Simulation summary

Q: What does DFT (r2SCAN) give for β-Ta (P-42_1m)?
A: The average atomic volume at 300 K is 18.53 Å³/atom, the density ρ at T = 300 K is 16.22 g cm⁻³, the static-lattice bulk modulus is 205 GPa, the incompressibility at 0 K is 204 GPa, the incompressibility at 300 K is 202 GPa and the heat capacity Cp at 300 K is 24.8 J/(mol K).
As measured, it has a volume of 18.34 Å³/atom (diffraction). As measured, Ta (Im-3m) has a density of 16600 kg/m³ (at STP) and a bulk modulus of 194.2 GPa (298 K, isothermal, ultrasonic). As measured, Ta (bcc, Im-3m) has a heat capacity of 25 J/(mol K) (293 K).

Task: estimate the DFT (r2SCAN) result for La3ON2 (P-3m1).
Answer: energy above the convex hull 0.0 meV/atom, cohesive energy Ec 6.15 eV/atom, density of states at the Fermi level 0.22 per eV per atom, band-structure Sommerfeld coefficient γ_band 3.06 mJ/(mol K²) and calculated density 7.05 g cm⁻³